RbMoBr3 (C2/c) was studied in r2SCAN+U+rVV10, where its net spin moment equals 0.00 μB per atom.

zinc-blende CuCl (F-43m) was studied in DFT-HSE06, where its computed band gap equals 2.34 eV. Measurements on it find a band gap of 3.4 eV.

beta′-NbRu was studied in DFT-r2SCAN, where its ρ_calc equals 10.21 g/cm3, its E_compound − E_competing phases equals 80 meV atom⁻¹, its cohesive energy per atom equals 6.59 eV/atom and its DOS at E_F equals 1.12 per eV per atom.

NbW2CN2 (P-6m2) was studied in DFT-PBEsol, where its cell volume per atom equals 10.3 Å^3/atom.

ScInN2 (P3m1) (-1% biaxial strain in the (0001) plane) was studied in DFT (LDA), where its cell volume per atom equals 14.4 Å^3/atom.

Nb2RuCu (I4/mmm) was studied in revPBE, where its electronic density of states near the Fermi level (within about 0.2 eV) equals 0.773 states/eV per atom and its mean Fermi velocity ⟨v_F⟩ equals 4.489 10⁵ m/s.

Within r2SCAN+U, K2Fe3O2F7 (C2) is found to have a ρ_calc of 3.67 g/cm3 and an E_compound − E_competing phases of 63 meV atom⁻¹.

Within r2SCAN+rVV10, Li11Ta3O9F4 (Cm) is found to have a computed band gap of 2.03 eV.

Within DFT-r2SCAN, Sr2HgMoO6 (P21/c) is found to have a formation energy from the elements of -2.29 eV/atom.

Within r2SCAN+rVV10, Mn2PoTe (P-6m2) is found to have a ρ_calc of 7.36 g/cm3, an E_compound − E_competing phases of 3 meV atom⁻¹ and a cohesive energy per atom of 3.38 eV/atom.

Within PBE0, zinc blende CdTe (F-43m) (uniaxially strained by -3% along [111], zero transverse strain) is found to have a computed minimum vertical band gap of 2.139 eV. In the lab, unstrained CdTe (F-43m) shows a band gap of 1.44 eV (298 K).

Within DFT-r2SCAN, rock salt TaC (Fm-3m) (-0.8% equibiaxial strain in (001)) is found to have a lowest Γ-point phonon frequency excluding acoustic modes (imaginary reported as negative) of 525.2 1/cm.

ordered CN2Te0.5S0.5 (P21) was studied in r2SCAN+D4, where its ρ_calc equals 3.03 g/cm3 and its E_compound − E_competing phases equals 473 meV atom⁻¹.

Within HSE06@PBE, ZrGe3Si2N8 (C2) (+3% biaxial strain in the (001) plane) is found to have a computed band gap of 2.91 eV.

Ti2CoRuPt2Cu2 (Pmmm) (1 + 1 superlattice) was studied in DFT-PBEsol, where its cell volume per atom equals 13.1 Å^3/atom.

Within r2SCAN+U, Mn2SbO6 (P42/mnm) is found to have a cell volume per atom of 10.5 Å^3/atom.

Within DFT (LDA), ordered Ge0.5Sn0.5S0.5Se0.5 (P4/mmm) is found to have a cell volume per atom of 22.2 Å^3/atom.

TiMoB4 (Pmmm) was studied in DFT-r2SCAN, where its formation energy from the elements equals -0.73 eV/atom.

LiBeN (P4/nmm) was studied in r2SCAN, of the electrons alone, at long wavelengths, where its real part of the refractive index equals 2.032 and its birefringence magnitude equals 0.116.

A freestanding sheet of SnPtS4 (C2/m) (thickness 1 layer) was studied in PBE+D3(BJ), where its cleavage energy E_cl equals 0.41 J/m^2.

fcc Rb was studied in DFT-PBEsol, where its dimensionless electron–phonon coupling λ_el-ph equals 0.139 and its conduction-electron mean free path at 300 K equals 22.09 nm.

Within DFT-r2SCAN, LaPtGa (P-62m) is found to have a cell volume per atom of 21.7 Å^3/atom.

Within DFT-PBEsol, a Fe(110) slab (Fm-3m) (10.8 Å thick film) (remark: doubtful) is found to have an electronic density of states near the Fermi level (within about 0.2 eV) of 1.838 states/eV per atom.

Within VASP (PBEsol with hybrid band edges), InAs–47% GaAs solid solution with 10^19.15 cm⁻³ Be doping, grown at 900 °C (anion share 0.58) is found to have a log10 of the free hole concentration p in cm⁻³ of 19.15, a thermal ionisation energy of the acceptor of 0.0173 eV, a log10 of the number of compensating elementary charges per cm³ of 16.69 and a dopant chemical potential relative to saturation of -0.337 eV.